Calculated properties

With r2SCAN, we obtain for Na₂UTi₂S₆ (C2/m) an E_coh per atom of 4.80 eV/atom, a ρ_calc of 4.00 g/cc and a formation energy E_f calculated with spin–orbit coupling (SOC) of -1.645 eV/atom. Calculations on CuZn₂AlSe₄ (I4̄2m) with PET-OMat-S (machine-learned potential) yield a lowest zone-centre optic mode frequency (negative when imaginary) of 65.16 cm-1, a lattice thermal conductivity (κxx + κyy + κzz)/3 at room temperature of 6.644 W/(m·K), a κL perpendicular to c at room temperature of 6.607 W/(m·K), a lattice thermal conductivity parallel to c (300 K) of 6.715 W/(m·K) and an average lattice thermal conductivity of the isotopically pure crystal at room temperature of 6.770 W/(m·K). With r²SCAN with spin–orbit coupling, we obtain for holes in C6H6N4O3Pb (P-1) a largest ratio of power factor to scattering time at room temperature of 8.0 ×10¹⁰ W/(m K² s), a largest ratio of power factor to scattering time at 600 K of 9.2 ×10¹⁰ W/(m K² s) and a largest ratio of power factor to scattering time at 900 K of 9.7 ×10¹⁰ W/(m K² s). With r2SCAN, we obtain for SrLaZnRuO₆ (Pc) a shortest Ru–O bond length of 1.94 Å, a shortest Zn–O bond length of 2.07 Å, a shortest La–O bond length of 2.42 Å and a shortest Sr–O bond length of 2.49 Å. Calculations on conduction-band electrons in MgB₉N (R3̄m) with HSE06 with spin–orbit coupling yield a (S²σ/τ)_max at room temperature subject to abs(S) ≥ 100 μV/K of 8.5 ×10¹⁰ W/(m K² s) and a (S²σ/τ)_max at T = 600 K subject to abs(S) ≥ 100 μV/K of 31 ×10¹⁰ W/(m K² s). With r2SCAN, we obtain for CeTeF (P4/nmm) a net magnetization of 0.33 μB per atom. Calculations on VSe₃ (P2₁/m) with r²SCAN+rVV10 yield an electric field gradient Vzz at V of 8.04 ×10²¹ V/m², an asymmetry parameter of the electric field gradient at V of 0.13, a magnitude of the V quadrupole coupling constant of 10.1 MHz and a highest zero-field quadrupole resonance frequency of the V nuclei of 2.16 MHz. Calculations on Au₂Cl₁₃ (P1̄) with r²SCAN+rVV10 yield a net magnetization of 0.07 μB per atom. With r2SCAN, we obtain for rock-salt palladium monocarbide a formation enthalpy of 1.46 eV/atom. Calculations on an Alᵢ center in CuAu-ordered Ga₀.₅Al₀.₅As (P4̄m2) with r²SCAN with HSE06 band edges (remark: further charges may be stable) yield a (+/0) level relative to the valence band maximum of 1.83 eV and a (+/0) level's depth below the conduction band minimum of 0.02 eV. Calculations on the Sn/CdTe(001) interface with r2SCAN yield an interfacial energy γ of 0.50 J/m². With r²SCAN, harmonic, we obtain for CoNi₄Be₈ (C2/m) a maximum phonon wavenumber at the r2SCAN level of 630 cm-1, a lowest cell-doubling phonon frequency (r2SCAN, negative if imaginary) of 88 cm-1, an upper edge divided by lower edge of the lowest-frequency gap in the r2SCAN phonon spectrum (set to 1 without a gap) of 1.07 and a harmonic vibrational heat capacity per unit volume at 298 K calculated with r2SCAN of 3.61 MJ/(m³·K). With r²SCAN+rVV10, we obtain for C₈H₁₆LiNO (P1̄) an n-type DOS effective mass of 4.5 m₀, an effective conduction band density of states (300 K) of 2.4e+20 per cm³, an energy separation between the two lowest conduction bands of 0.07 eV, a hole eff. mass of 5.6 m₀, a hole DOS effective mass of 5.8 m₀ and a valence band effective density of states Nv at room temperature of 3.5e+20 per cm³. Calculations on TiPd₂ (I4/mmm) with r2SCAN yield a mean Bader charge on titanium atoms of 1.55 e and a mean Bader charge on palladium atoms of -0.77 e. Calculations on Y₂Zn₂Te (P6̄m2) with r2SCAN yield a mean imaginary part of the interband dielectric function from 800 to 2500 nm of 26. Calculations on CrV₂O₅ (Cc) with r²SCAN+U yield an average Bader volume per Cr atom of 7.7 Å3, an average Bader volume per V atom of 7.5 Å3 and an average Bader volume per O atom of 11.7 Å3. Calculations on Pd₈GeBi₂ (C2/m) with r2SCAN yield a 4d orbital population per Pd atom (occupied states) of 9.4, a palladium 4d band centre (filled states only, Fermi level at zero) of -2.78 eV, a 4s orbital population per Ge atom (occupied states) of 1.4, a germanium 4s band centre (filled states only, Fermi level at zero) of -9.60 eV, a 4p orbital population per Ge atom (occupied states) of 2.7 and a germanium 4p band centre (filled states only, Fermi level at zero) of -4.25 eV. With r2SCAN, we obtain for Hf₃S₄ (Cmmm) an atomic volume of 18.9 A^3/atom. With r²SCAN+rVV10 shifted to the HSE06 gap, we obtain for Cs₃AgSe (P2₁/m) a n (E ∥ b, λ = 589 nm) of 0.91, a refractive index along a* (λ = 589 nm) of 2.28 and a real part of the refractive index for E ∥ c at 589 nm of 2.34. With r2SCAN, we obtain for Ba5Pd6Ge6 (Im-3m) a color coordinate L* of 71, an a* value of -2, a b* value of 2 and a C*ab of 3. With r2SCAN, we obtain for MgZrPdAg (F4̄3m) a real part of the dielectric constant at a wavelength of 633 nm of -1.6 and an imaginary part of the dielectric function at 633 nm of 12. With r²SCAN+rVV10 shifted to the HSE06 gap, we obtain for K₂HfSnS₄ (P2/m) a computed offset of the absorption onset above the band gap of 1.11 eV, an absorption threshold for vertical transitions at α = 10 μm⁻¹ of 2.26 eV, a direct contribution to the absorption coefficient at 589 nm of 3.2 per μm and a η_max of an ideal 0.5 μm thick solar cell (direct transitions only) of 7.5 %. Calculations on SrAg₂SiSe₄ (I222) with r²SCAN and r²SCAN+rVV10 yield a maximum Pockels coefficient r_max of 2.39 pm/V, a max. electro-optic FOM (n³r) of 41.9 pm/V and a highest n³r normalized by the relative permittivity in the field direction of 3.03 pm/V. With r2SCAN, we obtain for a neutral V_Co center in Hf₆CoGa₂ (P6̄2m) (Co-rich) a ΔEf without atomic relaxation of 1.79 eV. With r2SCAN, we obtain for ZnGaAsS (R3m) (calculated at 300 K) a lattice thermal conductivity along the a axis of 20 W/(m·K), a κL along b of 20 W/(m·K) and a lattice thermal conductivity along [001] of 20 W/(m·K). With PBEsol, we obtain for CsScGeBr₆ (P312) (+4.5% [112̄0]/[0001] shear strain) (remark: without LO-TO splitting) a top zone-centre optical mode of 254 cm-1. With r2SCAN, we obtain for GdFeO3 (Pnma) a formation enthalpy of -2.77 eV/atom. In experiments on GdFeO3 (Pnma), the formation enthalpy is -1370 kJ/mol (compiled experimental thermochemistry). Calculations on Co2NiPt6 (Fmmm) with r2SCAN (remark: metallic, and in good metals electrons carry most of the heat) yield a bulk-to-shear modulus ratio of 2.39, a longitudinal sound velocity vL of 4.59 km s⁻¹, a shear wave velocity of 2.38 km s⁻¹, an average sound speed v_avg of 2.66 km s⁻¹, a Debye characteristic temperature of 329 K and a minimum lattice thermal conductivity of 0.90 W/(m·K). With r2SCAN, we obtain for Co₉Se₈ (Fm3̄m) a computed energy gap of 0.00 eV. Calculations on Co78Hf14Nb8 metallic glass with r2SCAN (remark: a learned potential made the glass) yield a volumetric mass density of 10.200 g/cc, an average coordination number of 12.405, an average nearest-neighbor bond length of 2.628 Å and an energy of formation of -0.010 eV/atom. Calculations on TiCuAg (P6/mmm) with EAM (force field) yield a lowest zone-centre optic mode frequency (negative when imaginary) of -49.62 cm-1. Calculations on TlPbO₃ (R3̄) with r2SCAN (remark: the magnetic order is undecided) yield a net magnetization of 0.06 μB per atom.